Calculated properties

KHg3F7 (C2/m) was studied in r2SCAN meta-GGA, where its n-type DOS effective mass equals 0.43 m₀, its N_C (300 K) equals 7.2e+18 per cm³, its splitting between the lowest and second-lowest conduction bands equals 3.66 eV, its m_h equals 3.9 m₀, its density of states effective mass of holes equals 7.4 m₀ and its hole effective density of states (Nv) at 300 K equals 5e+20 per cm³.
bismuth indate (BiInO3) (R3c) was studied in PET-OMAD-S (machine-learned potential), where its V/N equals 14 Å³/atom. As measured, BiInO3 (Pna21) has a volume of 13.99 Å³/atom (diffraction).
Within r2SCAN meta-GGA, sulvanite copper niobium sulfide is found to have a highest phonon frequency ω_max of 442 cm⁻¹, a highest longitudinal-optic mode frequency at the Brillouin zone centre of 442 cm⁻¹, a centroid of the phonon DOS of 212 cm⁻¹, a θ_D (from mean phonon frequency) of 406 K, a width of the widest forbidden frequency range between phonon bands of 140 cm⁻¹ and a zero-point energy correction of 39.4 meV per atom.
Cu2Mg3Cl8 (C2/m) was studied in r2SCAN+rVV10, where its ΔE_hull equals 20 meV per atom, its cohesion energy equals 3.58 eV per atom and its theoretical density equals 2.96 g/cm³.
Ba3VO5 (P4/ncc) was studied in r2SCAN+U, where its V-site V_zz equals 6.20 ×10²¹ V/m², its EFG asymmetry parameter η at the V site equals 0.00, its V NQCC (absolute value) equals 7.79 MHz and its highest-frequency V NQR line equals 1.67 MHz.
SrYMg2 (P4/mmm) was studied in r2SCAN meta-GGA, where its Drude plasma frequency equals 3.20 eV, its √⟨v_F²⟩ equals 3.87 ×10⁵ m/s, its ρλ equals 20.2 ×10⁻¹⁶ Ω m², its smallest principal plasma frequency equals 2.85 eV, its maximum plasma frequency equals 3.80 eV and its resistivity–mean free path product along the best axis equals 15.3 ×10⁻¹⁶ Ω m².
Within r2SCAN+rVV10 with HSE06 band edges, C(100) (Fd-3m) deposited on Au2O3(110) (Fdd2) is found to have a valence band lineup (C measured from Au2O3) of 0.470 eV and a conduction band lineup (C measured from Au2O3) of 3.27 eV.
MnIn2 (P4/mmm) was studied in HSE06 hybrid DFT, where its lowest Γ-point phonon frequency excluding acoustic modes (imaginary reported as negative) equals 42.30 cm⁻¹.
Within PET-MAD-S 1.6 (machine-learned potential), Sn8SSe3Te4 (R-3m) is found to have a G_VRH of 22.88 GPa, a VRH Young's modulus of 58.28 GPa, an elastic tensor component C11 of 72.84 GPa, an elastic tensor component C12 of 24.39 GPa, an elastic tensor component C13 of 33.28 GPa and an elastic tensor component C33 of 59.02 GPa.
An In–In defect pair (In_Cd–In_Cd) in cadmium(II) telluride (CdTe) was studied in r2SCAN meta-GGA, where its metastable transition level ε(+/2+) measured from the VBM equals 1.16 eV and its metastable transition level ε(0/+) measured from the VBM equals 1.22 eV.
Within r2SCAN meta-GGA, TiCr2Si6 (C222) is found to have a Ti 3d electron count per atom (filled states) of 3.3, an occupied Ti 3d band center relative to the Fermi level of -2.14 eV, a Cr 3d electron count per atom (filled states) of 5.5, an occupied Cr 3d band center relative to the Fermi level of -2.15 eV, a Si 3p electron count per atom (filled states) of 2.7 and an occupied Si 3p band center relative to the Fermi level of -4.85 eV.
Mn3BrCl7 (P3m1) was studied in HSE06 hybrid DFT, where its theoretical band-gap energy equals 0.0 eV.
Within r2SCAN+rVV10, BaGdCl5 (C2/c) is found to have a 11 component of the elastic stiffness tensor in Voigt notation of 75.1 GPa, a 12 component of the elastic stiffness tensor in Voigt notation of 31.6 GPa, a 13 component of the elastic stiffness tensor in Voigt notation of 34.8 GPa, a 22 component of the elastic stiffness tensor in Voigt notation of 74.1 GPa, a 23 component of the elastic stiffness tensor in Voigt notation of 29.0 GPa and a 33 component of the elastic stiffness tensor in Voigt notation of 66.8 GPa.
Within r2SCAN meta-GGA, ZnGe8S (Imm2) is found to have a theoretical density of 5.06 g/cm³, an energy relative to the most stable decomposition products of 48 meV per atom and a cohesion energy of 3.69 eV per atom.
Within r2SCAN+rVV10, SbAs2P (Pm) is found to have a D(E_F) with spin-orbit interaction of 0.10 per eV per atom.
AgMnInTe3 (Cm) (spins 120° spiral) was studied in HSE06 hybrid DFT, where its largest atomic spin magnetic moment equals 4.380 μB and its E − E(FM start) equals -36.47 meV per Mn atom.